{"formula": "SrAl2Se4", "sg": "Cccm", "case": "N on Se's site, site 8l at 0.24 0.92 0", "xc": "r²SCAN+rVV10 with HSE06 band edges", "(+/0) thermodynamic transition level above the valence band edge [eV]": 0.62, "(+/0) thermodynamic transition level below the conduction band edge [eV]": 3.47, "(0/−) thermodynamic transition level above the valence band edge [eV]": 0.85, "(0/−) thermodynamic transition level below the conduction band edge [eV]": 3.25}
{"formula": "U2MnCs2Te6", "sg": "No. 12", "xc": "r²SCAN+rVV10", "computed E_gap [eV]": 0.00}
{"formula": "Ga2In2MgBa", "sg": "No. 164", "xc": "r²SCAN", "bare conduction-electron plasma energy Ep [eV]": 5.65, "smallest principal value of unscreened ħω_p [eV]": 3.50, "lowest-energy plasmon [eV]": 11.01, "plasmonic figure of merit −ε′/ε″ at 633 nm": 0.56, "fraction of incident sunlight absorbed by an opaque specimen [%]": 33, "visible light transmittance of a 10 nm film [%]": 22}
{"formula": "In2AgPSe2", "sg": "No. 119", "case": "magnesium-on-indium substitution, at the chemical potential limit most favorable to the defect", "xc": "r²SCAN+rVV10 with HSE06 band edges", "defect formation energy of the 0 charge state for EF at the valence band edge [eV]": 1.53, "defect formation energy of the -1 charge state for EF at the valence band edge [eV]": 1.59}
{"formula": "KRhSe2O8", "sg": "No. 148", "xc": "r²SCAN", "Vzz at the Se nucleus [×10²¹ V/m²]": -7.32, "electric field gradient asymmetry η at the selenium nucleus": 0.00}
{"formula": "Ba4In6O13", "sg": "Iba2", "xc": "r²SCAN shifted to the HSE06 gap", "refractive index extrapolated to infinite wavelength": 2.02, "high-frequency dielectric constant": 4.06, "n at 589 nm": 2.10, "Δn (long-wavelength limit)": 0.056, "birefringence at 589 nm": 0.065, "direct-transition absorption onset at α = 1 × 10⁴ cm⁻¹ [eV]": 2.73}
{"formula": "Li2O2", "sg": "No. 189", "case": "chlorine-on-oxygen substitution, Wyckoff 2e, x = 0, y = 0, z = 0.31, equilibrated with the competing phases the compound would decompose into", "xc": "r²SCAN with HSE06 band edges", "defect formation energy of the +1 charge state for EF at the valence band edge [eV]": 1.93, "defect formation energy of the 0 charge state for EF at the valence band edge [eV]": 2.96, "defect formation energy of the -1 charge state for EF at the valence band edge [eV]": 4.50}
{"formula": "Zn4B2S6O25", "sg": "P-3", "xc": "r²SCAN with spin–orbit coupling", "valence-band spin-splitting energy [meV]": 0.00, "valence-band linear Rashba/Dresselhaus spin-splitting coefficient [eV Å]": 0.00, "spin-orbit-induced spin splitting in the conduction band [meV]": 0.00, "conduction band spin splitting parameter αc [eV Å]": 0.00}
{"formula": "TiSi2O6", "sg": "No. 15", "xc": "DD-r²SCANH", "computed E_gap [eV]": 6.75}
{"formula": "ordered W0.25Mo0.75B", "sg": "No. 38", "xc": "r²SCAN", "modulus of rigidity (G) [GPa]": 208, "E [GPa]": 517, "Poisson's ratio (μ)": 0.24, "volumetric mass density [g cm⁻³]": 10.4, "bulk modulus of elasticity [GPa]": 333, "universal elastic anisotropy index": 0.12}
{"formula": "BaO3(010) slab", "sg": "No. 41", "case": "7.1 Å thick film", "xc": "r²SCAN", "computed lowest direct bandgap [eV]": 3.185}
{"formula": "Li2PaO3", "sg": "Cmmm", "xc": "r²SCAN", "energy above the convex hull [meV atom⁻¹]": 45, "cohesive energy [eV atom⁻¹]": 5.87, "volumetric mass density [g cm⁻³]": 6.24, "SOC-corrected formation energy [eV atom⁻¹]": -2.863}
{"formula": "Fr3TiTe3", "sg": "C2/m", "xc": "r²SCAN+rVV10", "largest spin magnetic moment in an atom-centered sphere [μB]": 0.47}
{"formula": "Nb2La5O12", "sg": "No. 12", "xc": "r²SCAN", "K/μ": 2.53, "longitudinal elastic wave velocity (vl) [km s⁻¹]": 6.00, "sound velocity vT (shear mode) [km s⁻¹]": 3.05, "average sound velocity [km s⁻¹]": 3.42, "Debye characteristic temperature [K]": 407, "minimal lattice thermal conductivity (k_min) [W/(m·K)]": 1.1}
{"formula": "ordered Mg0.5Zn0.5O", "sg": "No. 115", "case": "under 3 GPa pressure", "xc": "HSE06", "computed E_gap [eV]": 3.63, "lab value": "Mg0.5Zn0.5O (alloy, P63mc): band gap = 4.5 eV (film)"}
{"formula": "TlRhNpSe3", "sg": "Cmcm", "xc": "r²SCAN+rVV10", "average Bader volume of Tl [Å3]": 28.7, "average Bader volume of Rh [Å3]": 18.9, "average Bader volume of Np [Å3]": 19.7, "average Bader volume of Se [Å3]": 27.5}
{"formula": "Ti3FeAl4", "sg": "P4/mmm", "case": "on the lattice of Mn3FeAl4", "xc": "HSE06", "remark": "doubtful: it relaxed to a cell whose proportions differ from the given one's by over 8%", "DOS near EF (about ±0.2 eV) [states/eV per atom]": 0.467}
{"formula": "C6H14Cl2MnN2O4", "sg": "No. 4", "xc": "r²SCAN+rVV10", "average spin moment per Mn atom including induced moments [μB]": 5}
{"formula": "InCuRhMg", "sg": "No. 47", "xc": "MACE-MPA-0 (machine-learned potential)", "lowest zone-center optical phonon frequency (negative if imaginary) [cm-1]": 60.25}
{"formula": "Rb2U2O7", "sg": "P21/c", "case": "holes", "xc": "HSE06 with spin–orbit coupling", "maximum PF/τ at 300 K [×10¹⁰ W/(m K² s)]": 6.4, "maximum PF/τ at 600 K [×10¹⁰ W/(m K² s)]": 11, "maximum PF/τ at 900 K [×10¹⁰ W/(m K² s)]": 13}
{"formula": "MoCs2OF5", "sg": "No. 107", "case": "(001) in-plane biaxial strain of -2.4%", "xc": "PET-OMat-S+D3(BJ) (machine-learned potential)", "cell volume per atom [A^3/atom]": 21.3}
{"formula": "α-Mg2GeO4", "case": "neutral oxygen vacancy, O-rich", "xc": "HSE06", "E_form [eV]": 4.17}
{"formula": "CaMg2Zn", "sg": "Cmcm", "xc": "r²SCAN", "DOS(EF) [per eV per atom]": 0.51}
{"formula": "Ir3NiSb12", "sg": "No. 148", "case": "recoil-free γ-ray resonance absorption by iridium-193", "xc": "r²SCAN+rVV10", "isomer shift at Ir nuclei with respect to a metallic Ir absorber [mm/s]": -0.36}
{"formula": "β-Si3N4", "xc": "r²SCAN+rVV10", "formation energy per atom [eV atom⁻¹]": -1.34, "lab value": "formation enthalpy = -828 kJ/mol (powder, 298.15 K, fluorine combustion calorimetry)"}
{"formula": "non-crystalline Si0.7Mg0.3O1.016N0.456", "xc": "r²SCAN+rVV10", "remark": "a learned potential made the glass", "specific mass [g cm⁻³]": 2.80}
{"formula": "AlIn3NSb3", "sg": "No. 156", "xc": "PBEsol", "remark": "without LO-TO splitting", "ω_max(Γ) [cm-1]": 500}
{"formula": "ZrCrB4", "sg": "Pbam", "xc": "r²SCAN", "modulus of rigidity (G) [GPa]": 221, "E [GPa]": 511, "Poisson's ratio (μ)": 0.16, "volumetric mass density [g cm⁻³]": 5.70, "bulk modulus of elasticity [GPa]": 246, "universal elastic anisotropy index": 0.07}
{"formula": "CrLaCl2F4", "sg": "No. 139", "case": "spin polarisation off", "xc": "r²SCAN-L", "remark": "doubtful: it includes the strain energy of another functional's geometry", "energy relative to the FM-initialized state [meV per Cr atom]": 2548}
{"formula": "Cl", "sg": "No. 64", "case": "under 1.5 GPa pressure", "xc": "PET-OMat-S+D3(BJ) (machine-learned potential)", "remark": "without LO-TO splitting", "ω_max(Γ) [cm-1]": 469, "lab value": "Cl (Cmce) at ambient pressure: highest zone-centre phonon = 539 cm⁻¹ (Raman spectroscopy)"}
{"formula": "Ni4Co3", "sg": "No. 139", "xc": "r²SCAN", "DOS(EF) [per eV per atom]": 0.88}
{"formula": "Ca3AsBr3", "sg": "No. 221", "xc": "PBEsol", "lowest zone-center optical phonon frequency (negative if imaginary) [cm-1]": 38.61, "mean electronic dielectric constant ε∞": 5.334, "mean long-wavelength refractive index": 2.309, "refractive index difference ne − no": 0.000}